According to LDA, WNi2Ag (P4/mmm) has a volume of 12.8 Å³/atom.
At the BEEF-vdW level, DyCuGe (P63mc) shows a volume of 19.2 Å³/atom.
According to r²SCAN+rVV10, Tl3Mn2NpSe6 (C2/m) has a volume of 25.6 Å³/atom.
At the r2SCAN level, Fe5Pt (P4/mmm) shows a volume of 12.5 Å³/atom.
At the r2SCAN level, HfZr3N3 (Pm-3m) shows a volume of 13.6 Å³/atom.
According to PBEsol, CdHgSeTe (P3m1) has a volume of 31.4 Å³/atom.
At the r²SCAN+rVV10 level, Cs2TiSb2 (Ibam) shows a volume of 43.7 Å³/atom.
According to PBEsol, Y3Au2 (P4/mbm) has a volume of 24.4 Å³/atom. In experiments on Y3Au2 (P4/mbm), the volume is 25.38 Å³/atom (293 K, diffraction).
According to r2SCAN, Y3Pd (Pnma) has a volume of 28.3 Å³/atom.
At the HSE06 level, CaPd2Sn (R-3m) (+3% uniaxial strain along [1-100]) shows a volume of 21.6 Å³/atom.
According to PET-MAD-S 1.6 (machine-learned potential), MgLuAlO4 (Imma) ([010] axis strained uniaxially by -1%) has a volume of 11.4 Å³/atom.
At the r²SCAN+D4 level, Cd3Hg2S4Te (Imm2) (under 1 GPa) shows a volume of 26.6 Å³/atom.